DFT results

According to HSE06, α-germanium monoselenide has a theoretical least direct gap of 1.36 eV. Measurements on it find a smallest direct gap of 1.21 eV (orthorhombic layered, 300 K, photoreflectance).
According to HSE06, Ca3Hg2I6 [R-3m] has a theoretical least direct gap of 3.27 eV.
At the HSE06 level, Na<sub>3</sub>As (sodium arsenide) [P6<sub>3</sub>/mmc, #194] shows a theoretical least direct gap of 0.74 eV.
At the HSE06 level, UO3 [Cmmm] shows a theoretical least direct gap of 3.48 eV. Experiment gives UO3 (P21) a band gap of 2.17 eV (experimental value quoted from Idriss).
At the HSE06 level, Sr2YTaO6 [R-3] shows a theoretical least direct gap of 5.56 eV, a density of 6.37 g/cm³ and an energy above competing phases of 10 meV/atom. In the lab, Sr2YTaO6 (P21/c) shows an optical gap of 4.7 eV (at room temperature, from the onset of optical absorption).
According to r2SCAN+U, VMnF<sub>6</sub> [P-1, #2] has a theoretical least direct gap of 1.10 eV.
At the HSE06 level, PbGe<sub>2</sub>Se<sub>2</sub>S [Ama2, #40] shows a theoretical least direct gap of 1.20 eV.
At the HSE06 level, RbTiCl3 [P63/mmc] shows a theoretical least direct gap of 2.56 eV.
At the r2SCAN+U level, NiFe2O4 [Cmc21] shows a theoretical least direct gap of 2.61 eV.
According to r2SCAN, BaTa2O6 [P-31m] has a theoretical least direct gap of 4.99 eV. Measurements on BaTa2O6 (tetragonal, P4/mbm) find a band gap of 3.8 eV.
According to HSE06, KF<sub>2</sub> [I4/mmm, #139] has a theoretical least direct gap of 2.70 eV.
At the HSE06 level, Hg2PtF6 [I4/mmm] shows a theoretical least direct gap of 2.83 eV, a density of 5.41 g/cm³ and an energy above competing phases of 82 meV/atom.
According to HSE06, BPS4 [I222] has a theoretical least direct gap of 3.34 eV. In the lab, BPS4 (alloy, Ibam) shows a band gap of 3.3 eV (UV-vis-NIR spectroscopy).
At the r2SCAN level, FeCsS<sub>2</sub> [I-42d, #122] shows a theoretical least direct gap of 1.52 eV.
According to HSE06, YAg3Cl6 [R3] has a theoretical least direct gap of 4.06 eV.
At the HSE06 level, TiNa<sub>2</sub>TeO<sub>6</sub> [R3, #146] shows a theoretical least direct gap of 4.51 eV.